{"formula": "trigonal CrRuGa", "sg": "P3m1, trigonal", "xc": "r²SCAN", "C13 [GPa]": 106.3, "C33 [GPa]": 304.3, "C44 [GPa]": 89.44, "highest spin magnetic moment among all atomic sites [μB]": 3.140, "Poisson's ratio νH in the Hill approximation": 0.281, "longitudinal sound velocity vl (polycrystalline) [km/s]": 5.786}
{"formula": "tetragonal TiVMoRh", "sg": "P4mm, tetragonal", "xc": "r²SCAN", "electric field gradient Vzz at Ti [×10²¹ V/m²]": 0.15, "titanium electric field gradient (EFG) asymmetry parameter": 0.00, "Ti quadrupolar coupling constant CQ (absolute value) [MHz]": 0.883, "highest nuclear quadrupole resonance frequency of titanium [MHz]": 0.189, "electric field gradient Vzz at V [×10²¹ V/m²]": 0.37, "vanadium electric field gradient (EFG) asymmetry parameter": 0.00}
{"formula": "orthorhombic SrSc2S4", "sg": "Cmcm, orthorhombic", "xc": "r²SCAN", "average Bader charge of Sr [e]": 1.54, "average Bader charge of Sc [e]": 1.89, "average Bader charge of S [e]": -1.33}
{"formula": "monoclinic Ba2Cu2O3", "sg": "C2/m, monoclinic", "case": "(111) slab", "xc": "r²SCAN", "specific surface energy [J/m2]": 0.39}
{"formula": "ZnCoAl4O8", "sg": "F-43m", "case": "at 300 K", "xc": "r2SCAN+U", "phonon frequency at 50% of cumulative κ_lat (grain size 100 nm) [cm-1]": 134, "phonon frequency at 90% of cumulative κ_lat (grain size 100 nm) [cm-1]": 373}
{"formula": "orthorhombic HfSnO4", "sg": "Cmmm, orthorhombic", "xc": "r²SCAN", "static k value": 16.4}
{"formula": "CsLi2Cl3", "sg": "Pbcn", "xc": "r2SCAN with spin–orbit coupling", "valence-band spin splitting Δv [meV]": 0.00, "valence-band spin-splitting constant [eV Å]": 0.00, "energy separation of the spin-split conduction bands [meV]": 0.00, "linear spin-splitting coefficient of the conduction band [eV Å]": 0.00}
{"formula": "monoclinic Rb2PaNpTe4", "sg": "P2/m, monoclinic", "xc": "r2SCAN+rVV10", "volume magnetization μ0M [T]": 0.23, "spin polarization at EF [%]": 100}
{"formula": "Ba2CaB2S6", "sg": "C2/m", "xc": "r²SCAN", "Fröhlich coupling constant α for electrons": 2.97, "stabilisation energy of the electron polaron [meV]": 87, "electron effective mass including polaronic renormalisation [m_e]": 1.7, "averaged LO-phonon energy ELO [meV]": 28}
{"formula": "grossular garnet Ca3Al2Si3O12", "case": "praseodymium substituting for calcium", "xc": "r2SCAN with HSE06 band edges", "emission bandwidth at 300 K for hole capture by a center of charge 0 [eV]": 0.64}
{"formula": "spinel CdRh2O4", "xc": "r²SCAN", "formation energy relative to the convex hull [meV/atom]": 0.0, "E_coh [eV atom⁻¹]": 4.38, "density ρ [g cm⁻³]": 7.46}
{"formula": "cubic nickel dioxide (NiO2)", "sg": "Pa-3, cubic", "xc": "r²SCAN", "density ρ [g cm⁻³]": 5.62, "E_coh [eV atom⁻¹]": 4.18}
{"formula": "hexagonal yttrium selenite (Y2(SeO3)3)", "sg": "P63/m, hexagonal", "xc": "r²SCAN", "bulk-to-shear modulus ratio": 1.94, "longitudinal speed of sound [km/s]": 2.35, "transverse speed of sound [km/s]": 1.30, "average sound velocity [km/s]": 1.45, "characteristic Debye temperature Θ [K]": 163, "minimum lattice contribution to the thermal conductivity [W/(m·K)]": 0.39}
{"formula": "PdCu6", "sg": "R-3m", "xc": "r²SCAN", "mean imaginary dielectric constant ε₂ due to interband transitions at wavelengths of 800 to 2500 nm": 20}
{"formula": "tetragonal LaMgNiSn2", "sg": "P4/nmm, tetragonal", "xc": "r²SCAN", "Fermi-level density of states [per eV per atom]": 0.37}
{"formula": "monoclinic Au6Zn2Al", "sg": "C2/m, monoclinic", "xc": "r²SCAN", "Fermi-level density of states [per eV per atom]": 0.19}
{"formula": "orthorhombic NaMoIO6", "sg": "P21212, orthorhombic", "case": "wavelength: 1064", "xc": "at 1064 nm, r2SCAN carried to HSE06's gap by Miller's rule", "largest effective nonlinear optical coefficient d_eff under phase matching at 1064 nm [pm/V]": 4.04, "NLO FOM d²/n³ (phase-matched, 1064 nm) [pm²/V²]": 2.16, "powder SHG coefficient at 1064 nm [pm/V]": 3.43, "max. d_SHG (all polarizations parallel, λ = 1064 nm) [pm/V]": 4.69}
{"formula": "monoclinic Ga5As5H5IBr4", "sg": "Cm, monoclinic", "xc": "r2SCAN+rVV10", "density ρ [g cm⁻³]": 4.26, "energy above the convex hull of competing phases [meV/atom]": 28, "E_coh [eV atom⁻¹]": 2.88}
{"formula": "orthorhombic CaCu2GaGe", "sg": "Imm2, orthorhombic", "xc": "MS-PBEl", "electronic density of states near the Fermi level (within about 0.4 eV) [states/eV per atom]": 0.365}
{"formula": "monoclinic YBi3O6", "sg": "P2/c, monoclinic", "case": "pH: 7", "xc": "a Pourbaix diagram (r2SCAN+U, with tabulated energies of ions and oxides)", "ΔG_pbx (pH 7, 1.23 V) [eV atom⁻¹]": 0.08, "atomic fraction lost to dissolution or gas evolution at pH 7 and 1.23 V (excluding O and H) [%]": 25, "volume ratio of oxygen-containing solid products to the parent phase at pH 7 and 1.23 V": 0.7}
{"formula": "tetragonal HgIn2GeAs4", "sg": "I-42m, tetragonal", "xc": "r2SCAN+rVV10", "modulus of rigidity [GPa]": 29, "modulus of elasticity [GPa]": 76}
{"formula": "monoclinic LaYO2(O2)", "sg": "Cm, monoclinic", "xc": "HSE", "calculated Eg (direct) [eV]": 5.59}
{"formula": "Sc2Fe3Rh", "sg": "P63/mmc", "xc": "r²SCAN", "unscreened plasma frequency [eV]": 2.74, "root-mean-square Fermi velocity [×10⁵ m/s]": 2.84, "bulk resistivity × electron mean free path [×10⁻¹⁶ Ω m²]": 20.5, "minimum plasma energy ħω_p [eV]": 2.62, "maximum plasma frequency [eV]": 2.96, "ρλ product along the best axis [×10⁻¹⁶ Ω m²]": 15.9}
{"formula": "Sr2Rh3", "sg": "R-3m", "xc": "r²SCAN", "ΔEf [eV atom⁻¹]": -0.09}
{"formula": "orthorhombic ordered Sr2.5Ca0.5AlO4F", "sg": "Fmm2, orthorhombic", "case": "lanthanum substituting for calcium, in the growth that favours it most", "xc": "r2SCAN with HSE06 band edges", "remark": "further charges may be stable", "defect formation energy ΔHD,q (q = +1, EF = EV) [eV]": -3.39}
{"formula": "tetragonal KBa4As3O", "sg": "I4/mcm, tetragonal", "xc": "r2SCAN+rVV10", "mh* (ab plane) [m_e]": 0.97, "hole effective mass along [001] [m_e]": 2.0}
{"formula": "orthorhombic GST124 (GeSb2Te4)", "sg": "Pbam, orthorhombic", "case": "(100) slab, outermost layer Sb, subsurface Te and Te", "xc": "r2SCAN+rVV10", "average surface stress (fxx + fyy)/2 (positive in tension) [N/m]": 0.2}
{"formula": "orthorhombic Y3SbO7", "sg": "Cmcm, orthorhombic", "case": "(110) slab, outermost layer half a layer of O, subsurface 2 O and Y, from the bulk band edges", "xc": "r²SCAN", "surface ionization potential [eV]": 6.23}
{"formula": "orthorhombic AgSn2Se3", "sg": "Immm, orthorhombic", "case": "(010) slab, 5.7 Å film", "xc": "DFT-LDA", "work function φ [eV]": 4.99}
{"formula": "monoclinic Ni3Al5", "sg": "C2/m, monoclinic", "case": "+3% biaxial strain in the (001) plane", "xc": "r²SCAN", "strain component in the direction normal to (001) [%]": -2.127}
{"formula": "tetragonal Rb2YbMgAs2", "sg": "P-4m2, tetragonal", "xc": "r2SCAN+rVV10", "Mg quadrupolar coupling constant CQ (absolute value) [MHz]": 4.92, "highest nuclear quadrupole resonance frequency of magnesium [MHz]": 1.48, "electric field gradient Vzz at As [×10²¹ V/m²]": -11.6, "arsenic electric field gradient (EFG) asymmetry parameter": 0.65, "As quadrupolar coupling constant CQ (absolute value) [MHz]": 87.3, "highest nuclear quadrupole resonance frequency of arsenic [MHz]": 46.6}
{"formula": "cubic HfCrRuAl", "sg": "F-43m, cubic", "xc": "r²SCAN", "bulk-to-shear modulus ratio": 1.59, "longitudinal speed of sound [km/s]": 5.68, "transverse speed of sound [km/s]": 3.32, "average sound velocity [km/s]": 3.68, "characteristic Debye temperature Θ [K]": 440, "minimum lattice contribution to the thermal conductivity [W/(m·K)]": 1.1}